Q: What does r²SCAN give for orthorhombic SrMgAg (Pnma)?
A: The optical reflectivity R at 450 nm is 72 %, the optical reflectivity R at 550 nm is 74 %, the optical reflectivity R at 633 nm is 74 % and the optical reflectivity R at 650 nm is 75 %.

Task: estimate the r²SCAN result for monoclinic Sc₂(SeO₃)₂(SeO₄) (P2₁/c).
Answer: average vibrational frequency of the scandium atoms 270 cm-1, average vibrational frequency of the selenium atoms 288 cm-1 and average vibrational frequency of the oxygen atoms 440 cm-1

Task: estimate the HSE result for orthorhombic BaSrHgAs₂ (Cmc2₁) (at the lattice parameters of BaSrHgP₂).
Answer: calculated energy gap 0.79 eV

Task: estimate the r²SCAN result for Ba2P (I4/mmm) (on the lattice of Ba2As) (remark: without LO-TO splitting).
Answer: top zone-centre optical mode 201 cm-1

Task: estimate the r²SCAN result for W2Mo3C (P4132) (no spin).
Answer: average volume per atom 14.1 Å^3/atom

Q: What does r²SCAN+rVV10 give for trigonal BaCu₂SiTe₄ (P3₁21)?
A: The formation energy from the elements is -0.60 eV atom⁻¹.

Q: What does HSE give for triclinic K₄FeTe₃ (P1)?
A: The average volume per atom is 38.8 Å^3/atom.

Q: What does r²SCAN+rVV10 give for orthorhombic chromium tetraboride (001)/tetragonal cadmium diarsenide (110) (remark: this method failed a lab check: work of separation)?
A: The work of separation (WoS) is 1.62 J/m2.

Q: What does r²SCAN shifted to the HSE06 gap give for NaB12CP (Ima2)?
A: The threshold energy for direct absorption of 1 per micrometer is 4.26 eV, the calculated energy difference ΔE (absorption onset minus band gap) is 0.87 eV, the threshold energy for direct absorption of 10 per micrometer is 4.97 eV, the coefficient of direct absorption for 589 nm light is 0.00 per μm and the limiting efficiency of a 0.5-micrometre-thick solar cell based on the direct absorption spectrum is 0.0 %.

Q: What does r²SCAN give for the 121Sb Mössbauer spectrum of Mn4Ni15Sb (P4/mmm)?
A: The isomeric shift of Sb referred to InSb is 2.96 mm/s, the quadrupolar coupling constant at the Sb nucleus is -1.83 mm/s, the EFG tensor eigenvalue V_zz for Sb is 4.18 ×10²¹ V/m² and the electric field gradient asymmetry η at the antimony nucleus is 0.00.

Task: estimate the r²SCAN+rVV10 with HSE06 band edges result for a hexagonal molybdenum diselenide (0001)/tetragonal AlGaAs₂(112) [zincblende (110)] heterostructure.
Answer: hole barrier from MoSe₂ into AlGaAs₂ 0.19 eV and electron barrier from AlGaAs₂ into MoSe₂ -0.16 eV

Q: What does rSCAN give for Ba2AgAuTe2F2 (P-4m2)?
A: The electron effective mass m* is 0.29 m₀.

Q: What does r²SCAN+rVV10 give for rhombohedral CaZrSb₂ (R-3m)?
A: The optical reflectivity R at 450 nm is 37 %, the optical reflectivity R at 550 nm is 30 %, the optical reflectivity R at 633 nm is 34 % and the optical reflectivity R at 650 nm is 37 %.

Task: estimate the r²SCAN+D3(BJ) result for C8H20Cl4Se2Sn (P21/c) (at 1 GPa).
Answer: average volume per atom 10.9 Å^3/atom
In experiments on C8H20Cl4Se2Sn (P21/c) at ambient pressure, the volume is 11.92 Å³/atom (120 K, diffraction).

Task: estimate the vdW-DF-cx result for trigonal ScZrSnC (P-3m1).
Answer: formation energy from the elements -0.87 eV atom⁻¹

Q: What does GW (G0W0@r²SCAN) give for rhombohedral HgP₂ (R3m)?
A: The calculated minimum direct band gap is 1.38 eV, the spectral weight of the quasiparticle peak at the VBM is 0.77, the quasiparticle weight at the conduction band minimum is 0.78, the calculated band gap including spin-orbit coupling is 1.03 eV and the calculated min. direct gap (incl. SOC) is 1.31 eV.

Task: estimate the GGA-PBEsol result for a monoclinic V₇W₂Mo₂(001) slab (C2/m) (17.1 Å thick film).
Answer: D(E) averaged from about 0.2 eV below to about 0.2 eV above E_F 0.959 states/eV per atom

Q: What does GGA-PBEsol give for tetragonal Mn₂Cu₉Sb (P4/mmm)?
A: The average volume per atom is 12.7 Å^3/atom.

Task: estimate the r²SCAN+rVV10 with HSE06 band edges result for O substituting for P (OP) in orthorhombic BaP₄Te₂ (Pnma) (4c position, (x, y, z) = (0.1, 0.25, 0.67), growth chemical potentials minimizing the defect's E_form) (remark: further charges may be stable).
Answer: formation energy at the VBM for charge state +1 1.47 eV, formation energy at the VBM for charge state 0 2.26 eV and formation energy at the VBM for charge state -1 2.88 eV

Task: estimate the r²SCAN result for an orthorhombic ScZr₂N₂(001) slab (Immm) (Sc termination above N and, on the other side, N termination above Zr).
Answer: averaged surface energy E_surf 2.05 J/m2 and mean surface stress (f_xx + f_yy)/2 (tension positive) 0.2 N/m

Task: estimate the r²SCAN result for monoclinic Sr₂Mg₂Pt (C2/c).
Answer: average volume per atom 29.5 Å^3/atom

Q: What does r²SCAN+D3(BJ) give for rhombohedral InAlS₃ (R3m)?
A: The electron effective mass m* is 0.52 m₀.

Q: What does r²SCAN with HSE06 band edges give for a vacancy on the Mo sublattice (VMo) in trigonal LiInMo₃O₈ (P3m1) (at the allowed chemical potentials that minimize its formation energy)?
A: The midgap formation energy is 2.09 eV.

Q: What does r²SCAN give for monoclinic MnPt₈Al₂ (C2/m)?
A: The orbital-resolved DOS at E_F for Mn 3d (eV⁻¹ per Mn atom) is 0.25, the orbital-resolved DOS at E_F for Pt 5d (eV⁻¹ per Pt atom) is 0.68 and the orbital-resolved DOS at E_F for Al 3p (eV⁻¹ per Al atom) is 0.18.